DFT results

germanium (Ge) by PBEsol => mean linear thermal expansion coefficient at 300 K 6.206 10⁻⁶/K, mean Grüneisen parameter at 300 K 0.750, heat capacity at constant pressure at 300 K 23.24 J/(mol K), entropy at 298.15 K 32.38 J/(mol K) [observed: linear thermal expansion coefficient 5.7 10⁻⁶/K (diamond cubic, 298 K), Grüneisen parameter 0.72 (298 K), heat capacity 23.4 J/(mol K) (diamond, 298 K), standard entropy 31.1 J/(mol K) (cubic, 298 K)]
rock-salt rubidium iodide (RbI) (Fm3̄m, #225) by LDA => mean linear thermal expansion coefficient at 300 K 31.48 10⁻⁶/K, mean Grüneisen parameter at 300 K 1.517, heat capacity at constant pressure at 300 K 51.58 J/(mol K), entropy at 298.15 K 113.10 J/(mol K) [observed: linear thermal expansion coefficient 43.1 10⁻⁶/K (298 K), Grüneisen parameter 1.51 (NaCl structure, 298 K, thermodynamic), heat capacity 53.18 J/(mol K) (298 K), standard entropy 118 J/(mol K) (cubic, 298 K)]
Mo₆SiGe (Pm3̄, #200) by PBEsol => mean linear thermal expansion coefficient at 300 K 6.041 10⁻⁶/K, mean Grüneisen parameter at 300 K 1.821, heat capacity at constant pressure at 300 K 186.16 J/(mol K), entropy at 298.15 K 214.72 J/(mol K)
B2 LiHg by PET-OMAD-S (machine-learned potential) => mean linear thermal expansion coefficient at 300 K 38.96 10⁻⁶/K, mean Grüneisen parameter at 300 K 2.007, heat capacity at constant pressure at 300 K 48.86 J/(mol K), entropy at 298.15 K 78.78 J/(mol K)
B1 rubidium hydride (RbH) by PBEsol (remark: doubtful) => mean linear thermal expansion coefficient at 300 K 37.77 10⁻⁶/K, mean Grüneisen parameter at 300 K 1.127, heat capacity at constant pressure at 300 K 40.66 J/(mol K), entropy at 298.15 K 63.06 J/(mol K)
rock-salt sodium bromide (NaBr) by PET-OMAD-S (machine-learned potential) => mean linear thermal expansion coefficient at 300 K 40.77 10⁻⁶/K, mean Grüneisen parameter at 300 K 1.661, heat capacity at constant pressure at 300 K 51.56 J/(mol K), entropy at 298.15 K 86.70 J/(mol K) [observed: linear thermal expansion coefficient 41.8 10⁻⁶/K (cubic, single crystal), Grüneisen parameter 1.72, heat capacity 51.38 J/(mol K) (298 K), standard entropy 86.82 J/(mol K) (single crystal, 298.15 K, low-temperature calorimetry)]
B2 IrAl (Pm-3m) by PBE => mean linear thermal expansion coefficient at 300 K 8.436 10⁻⁶/K, mean Grüneisen parameter at 300 K 2.124, heat capacity at constant pressure at 300 K 46.00 J/(mol K), entropy at 298.15 K 56.80 J/(mol K)
rock-salt stannous selenide (SnSe) (Fm3̄m, #225) by PBEsol => mean linear thermal expansion coefficient at 300 K 20.26 10⁻⁶/K, mean Grüneisen parameter at 300 K 2.178, heat capacity at constant pressure at 300 K 50.94 J/(mol K), entropy at 298.15 K 93.76 J/(mol K) [observed: SnSe (Pnma): standard entropy 89.5 J/(mol K) (298.15 K); SnSe (α, Pnma): heat capacity 51.9 J/(mol K) (298.15 K, assessed from calorimetry)]
MoSi2-type OsAl₂ by PBEsol => mean linear thermal expansion coefficient at 300 K 7.172 10⁻⁶/K, mean Grüneisen parameter at 300 K 1.688, heat capacity at constant pressure at 300 K 65.01 J/(mol K), entropy at 298.15 K 69.06 J/(mol K)
SrCa2NSb (P4/mmm) by PET-OMAD-S (machine-learned potential) => mean linear thermal expansion coefficient at 300 K 14.63 10⁻⁶/K, mean Grüneisen parameter at 300 K 1.524, heat capacity at constant pressure at 300 K 117.30 J/(mol K), entropy at 298.15 K 168.25 J/(mol K)
blue gold (AuIn₂) by PBE => mean linear thermal expansion coefficient at 300 K 22.51 10⁻⁶/K, mean Grüneisen parameter at 300 K 2.166, heat capacity at constant pressure at 300 K 77.67 J/(mol K), entropy at 298.15 K 148.98 J/(mol K)
3C-SiC (F-43m) by PET-OMAD-S (machine-learned potential) => mean linear thermal expansion coefficient at 300 K 2.376 10⁻⁶/K, mean Grüneisen parameter at 300 K 0.690, heat capacity at constant pressure at 300 K 27.44 J/(mol K), entropy at 298.15 K 17.420 J/(mol K) [observed: linear thermal expansion coefficient 4 10⁻⁶/K (cubic, single crystal, whisker), heat capacity 27.6 J/(mol K) (β, 298 K, whisker), standard entropy 17 J/(mol K) (298.15 K, evaluated compilation); SiC (phase not stated): Grüneisen parameter 0.76 (high-temperature value, thermal expansion)]